{"compound": "neodymium nickel carbide (NdNiC2)", "space_group": "Amm2, orthorhombic", "method": "r2SCAN", "mean atoms-in-molecules (AIM) basin volume for Nd [Å^3]": 17.9, "mean atoms-in-molecules (AIM) basin volume for Ni [Å^3]": 13.0, "mean atoms-in-molecules (AIM) basin volume for C [Å^3]": 11.0}
{"compound": "C32H16Cl2GeN8", "space_group": "P-1, triclinic", "method": "HSE06", "calculated electronic band gap [eV]": 1.30}
{"compound": "CsDySiS4", "space_group": "P212121", "method": "r2SCAN+rVV10", "remark": "without LO-TO splitting", "ω_max(Γ) [cm⁻¹]": 572}
{"compound": "intermetallic Ca2AlSn2", "space_group": "C2/m, monoclinic", "method": "r2SCAN", "Vzz(Al) [×10²¹ V/m²]": -0.29, "EFG asymmetry parameter η at the Al site": 0.50, "Al quadrupolar coupling constant CQ (absolute value) [MHz]": 1.01, "highest ν_NQR(Al) [MHz]": 0.290}
{"compound": "YAl0.5Sc0.5O3/KTaO3 on SrTiO3(001)", "method": "a dielectric-dependent hybrid + SOC", "remark": "this method failed a lab check: barrier for electrons", "CBM of KTaO3 relative to YAl0.5Sc0.5O3 [eV]": -2.961}
{"compound": "intermetallic Zr3TiBi2", "space_group": "Immm, orthorhombic", "system": "(011)-oriented surface, outermost layer half a layer of Ti, subsurface Bi", "method": "r2SCAN", "E_vac − EF [eV]": 3.92}
{"compound": "intermetallic LaPdAuSn", "space_group": "P-3m1, trigonal", "method": "r2SCAN", "imaginary part of the interband dielectric function at 0.5 eV": 86, "imaginary part of the interband dielectric function at 0.75 eV": 35, "imaginary part of the interband dielectric function at 1 eV": 16, "imaginary part of the interband dielectric function at 1.25 eV": 8.9, "imaginary part of the interband dielectric function at 1.5 eV": 7.9, "imaginary part of the interband dielectric function at 2 eV": 11}
{"compound": "TiCl3 (titanium trichloride)", "space_group": "C2/m, monoclinic", "method": "HSE06", "calculated Eg (direct) [eV]": 2.71}
{"compound": "intermetallic SrMg3Zn3", "space_group": "P63/m, hexagonal", "method": "r2SCAN", "ρλ along the worst axis [×10⁻¹⁶ Ω m²]": 17.0}
{"compound": "MgCdTeSe", "space_group": "I212121, orthorhombic", "method": "r2SCAN+rVV10", "elastic stiffness C11 [GPa]": 57.4, "elastic stiffness C12 [GPa]": 40.0, "elastic stiffness C13 [GPa]": 39.9, "elastic stiffness C22 [GPa]": 57.1, "elastic stiffness C23 [GPa]": 39.9, "elastic stiffness C33 [GPa]": 55.3}
{"compound": "intermetallic LaSc5Zn4", "space_group": "P4/mmm, tetragonal", "system": "(101)-oriented surface, 6.5 Å thin film", "method": "PBEsol", "γ_surf [J m-2]": 1.47}
{"compound": "1L-MoSe2 in contact with Rh (110)", "method": "r2SCAN+rVV10 with HSE06 band edges", "remark": "this method failed a lab check: a barrier's change between two contacts, against spectra", "Schottky barrier Φn [eV]": 0.863, "Schottky barrier Φp [eV]": 0.942}
{"compound": "Ca8SbAs5", "space_group": "I-4", "method": "r2SCAN+rVV10", "elastic stiffness C16 [GPa]": -7.9}
{"compound": "Ca2Pd3Al9", "space_group": "C2/c", "method": "r2SCAN", "ρλ along the worst axis [×10⁻¹⁶ Ω m²]": 67.5}
{"compound": "HfTiCBr2", "space_group": "P3m1, trigonal", "method": "HSE06", "calculated band gap with SOC [eV]": 0.00}
{"compound": "ScTi5Ru6", "space_group": "Immm", "method": "r2SCAN", "incompressibility [GPa]": 215}
{"compound": "niobium molybdenum silicide (NbMoSi4)", "space_group": "C2/m, monoclinic", "system": "under 1.5 GPa", "method": "SevenNet-l3i5 (machine-learned potential)", "lowest optical-branch frequency at the BZ center (negative for an imaginary mode) [cm⁻¹]": 162.7}
{"compound": "platinum silicide (Pt12Si5)", "space_group": "I4/m, tetragonal", "system": "(211)-oriented surface", "method": "r2SCAN", "γ_surf [J m-2]": 1.40}
{"compound": "potassium cerium silver sulfide (K2CeAg2S4)", "space_group": "C2/m, monoclinic", "method": "PET-OMat-S (machine-learned potential)", "cell volume per atom [A^3/atom]": 25.1}
{"compound": "BaAu3Bi", "space_group": "C2/m", "method": "r2SCAN+rVV10", "ħω_p [eV]": 3.90, "square root of the mean-square Fermi velocity [×10⁵ m/s]": 7.02, "product of electrical resistivity ρ and carrier mean free path λ [×10⁻¹⁶ Ω m²]": 24.9, "smallest principal plasma frequency [eV]": 1.81, "max. plasma freq. [eV]": 5.00, "ρ0λ along the best axis [×10⁻¹⁶ Ω m²]": 16.4}
{"compound": "marcasite chromium diantimonide", "experiment": "ordered moment 1.94 μB (marcasite, for Cr, neutron diffraction)", "method": "PBEsol", "Cr spin moment [μB]": 2.42}
{"compound": "Gd3Si2O8Br", "space_group": "Ima2, orthorhombic", "method": "r2SCAN", "calculated Eg (direct) [eV]": 3.79}
{"compound": "C19H15N3O2", "space_group": "P-1, triclinic", "method": "r2SCAN+rVV10 shifted to the HSE06 gap", "refractive index at 589 nm for light polarized at 44° to a": 1.66, "real part of the refractive index at 589 nm with the electric field 51° off the b axis": 2.13, "n(589 nm) at 32° from c": 2.26}
{"compound": "CdSnO3 (cadmium metastannate)", "space_group": "C2/m, monoclinic", "method": "r2SCAN+rVV10", "avg. NN distance at the Cd site (3 neighbors) [Å]": 2.190}
{"compound": "Pb(OH)I", "space_group": "Pnma", "system": "I vacancy, in equilibrium with the phases into which the crystal would decompose", "method": "r2SCAN with HSE06 band edges", "defect formation energy ΔHD,q (q = +1, EF = EV) [eV]": -1.32, "defect formation energy ΔHD,q (q = 0, EF = EV) [eV]": 1.50, "defect formation energy ΔHD,q (q = -1, EF = EV) [eV]": 4.66}
{"compound": "magnesium mercury zinc sulfide (MgHgZn2S4)", "space_group": "P-4m2, tetragonal", "method": "HSE06", "lowest optical-branch frequency at the BZ center (negative for an imaginary mode) [cm⁻¹]": 38.45}
{"compound": "rubidium potassium copper oxide (RbK3Cu4O4)", "space_group": "Imm2, orthorhombic", "method": "HSE12s", "Γ-point frequency of the computational cell's topmost phonon branch [cm⁻¹]": 632.9, "ΔE_mix vs. Cmcm KCuO and Cmcm RbCuO [meV/atom]": 4.026}
{"compound": "intermetallic CoCu7Ga8Al8", "space_group": "F-43m, cubic", "method": "r2SCAN", "mass density [g/cc]": 5.70, "formation energy with respect to competing phases [meV/atom]": 24, "cohesive energy per atom [eV atom⁻¹]": 3.65, "density of states at the Fermi energy [per eV per atom]": 0.29}
{"compound": "chalcopyrite copper gallium diselenide", "space_group": "I-42d, tetragonal", "system": "Cr_Cu, 1/8 substitution", "method": "r2SCAN", "M_tot per cell [μB]": 4.958, "largest local spin magnetic moment μ_spin [μB]": 3.965}
{"compound": "Cs2In2TeS3", "space_group": "C2/c, monoclinic", "method": "HSE06", "calculated Eg (direct) [eV]": 2.42}
{"compound": "cesium sodium chromium hydride (Cs2NaCrH6)", "space_group": "P-3m1, trigonal", "method": "r2SCAN", "paramagnetic Curie temperature θp [K]": -3.9}
{"compound": "At", "system": "Se substituting for At in a sheet, 1 in 32", "method": "LDA", "electron affinity χ [eV]": 5.96}